N6 Nb5 Ti1 (R32, rhombohedral); SevenNet-l3i5 (machine-learned potential); bulk modulus: 292 GPa
Cu5 O4 Rb3 (P2$_1$/c, monoclinic); r2SCAN; electrons per atom (filled shells, Rb 4p): 6.0; band centre from the valence band top (filled shells, Rb 4p): -11.17 eV; electrons per atom (filled shells, Cu 3d): 9.6; band centre from the valence band top (filled shells, Cu 3d): -1.90 eV; electrons per atom (filled shells, O 2p): 5.2; band centre from the valence band top (filled shells, O 2p): -3.98 eV
Be1 K2 Te2 (Ibam, orthorhombic); r2SCAN+rVV10; electron mass (along c): 0.62 m_e; electron mass (along a): 0.71 m_e; electron mass (along b): 1.0 m_e
Ce1 K2 Na2 S4 (C2/m, monoclinic); r2SCAN + SOC; valence spin splitting: 0.00 meV; valence spin splitting coefficient α: 0.00 eV Å; conduction spin splitting: 0.00 meV; conduction spin splitting coefficient α: 0.00 eV Å
Br3 Cd1 Cl1 K2 (Immm, orthorhombic); r2SCAN+rVV10; mean Bader charge (K): 0.88 e; mean Bader charge (Cd): 1.13 e; mean Bader charge (Br): -0.72 e; mean Bader charge (Cl): -0.73 e
ScGa4AlN6 (P3m1), neutral N vacancy (site 4 of 6), 36-atom cell; SCAN+rVV10; net spin moment of the cell: 1 μB; largest spin moment on one atom: 0.155 μB
As2 Hf1 (Pnma, orthorhombic), neutral arsenic monovacancy, As-rich growth conditions, 4c site at fractional coordinates (0.12, 0.25, 0.46); r2SCAN; unrelaxed formation energy: 1.33 eV
AlSbAs (50.9% As) (F$\bar{4}$3m, cubic), chemically disordered alloy; r2SCAN+rVV10; volume: 26 Å³/atom
spinel LiTi$_2$O$_4$; rVV10; calculated band gap: 0.0 eV
double perovskite Ca$_3$WO$_6$(10$\bar{1}$) contacted by cubic LaSn$_3$(110); r2SCAN+rVV10 with HSE06 band edges (remark: this method failed a lab check: a barrier's change between two metals on one substrate); electron barrier: 0.44 eV; hole barrier: 4.18 eV
monolayer WTe$_2$ stacked on monolayer WSTe; r2SCAN+rVV10 with HSE06 band edges (remark: this method failed a lab check: barrier for holes); hole barrier from the lower sheet into the upper: 0.075 eV
(11$\bar{2}$0)-oriented B4 ZnO surface, outermost layer ZnO, subsurface ZnO, from the bulk band edges; r2SCAN; surface electron affinity: 5.0 eV; vs measured: surface electron affinity = 4.38 eV ((11-20) face)
Pd2 Pt1 Zr1 (P4/mmm, tetragonal); r2SCAN (remark: metallic, and in good metals electrons carry most of the heat); electronic thermal conductivity by Wiedemann Franz at 300 K: 53 W/(m K); bulk over shear modulus: 2.19; longitudinal sound speed: 5.05 km/s; transverse sound speed: 2.69 km/s; mean sound speed: 3.01 km/s; Debye temperature: 355 K; minimum lattice thermal conductivity: 0.91 W/(m K)
Ge4 Ir3 La2 V1 (P$\bar{4}$m2, tetragonal); r2SCAN; net magnetic moment: 0.0 μB/atom
melt-quenched amorphous Hf$_{0.54}$Si$_{0.24}$Al$_{0.11}$Ti$_{0.11}$O$_x$; r2SCAN+rVV10 (remark: a learned potential made the glass); density: 6.40 g/cm³
FrScCr2O8 (P-3); r2SCAN+U; calculated least direct gap: 2.75 eV; calculated band gap with spin-orbit coupling: 2.75 eV; calculated least direct gap with spin-orbit coupling: 2.75 eV
K3Dy2TmO6 (C2/m); r2SCAN; electron density of states mass: 1.5 m_e; effective density of conduction states at 300 K: 4.5e+19 per cm³; distance to the next conduction band: 0.76 eV
KTlPbS2 (C2/m); r2SCAN+rVV10; field gradient Vzz (Pb): -30.8 ×10²¹ V/m²; field gradient's asymmetry (Pb): 0.66
HfRh2Ni (P4/mmm); GAM; volume: 15 Å³/atom
Fe$_{2.5}$V$_{2.5}$SiB$_2$ (I4/mcm, tetragonal), chemically disordered alloy; r2SCAN; volume: 11 Å³/atom
Cl6 Cr1 Mn1 Sn1 (Cc, monoclinic), 119Sn Mössbauer spectrum; r2SCAN+rVV10; isomer shift against CaSnO3 or SnO2 (Sn): 4.25 mm/s; quadrupole splitting (Sn): -0.40 mm/s; field gradient Vzz (Sn): 4.43 ×10²¹ V/m²; field gradient's asymmetry (Sn): 0.74
Zn2AlO4 (I4/mmm); r2SCAN; volume: 10 Å³/atom
Cs2Li2HfO4 (P42/mcm), (100) surface; r2SCAN (remark: perhaps lowered by a distortion); surface energy: 0.1 J/m2
Ba1 In4 La1 Pd2 (Amm2, orthorhombic); r2SCAN; bulk modulus: 54 GPa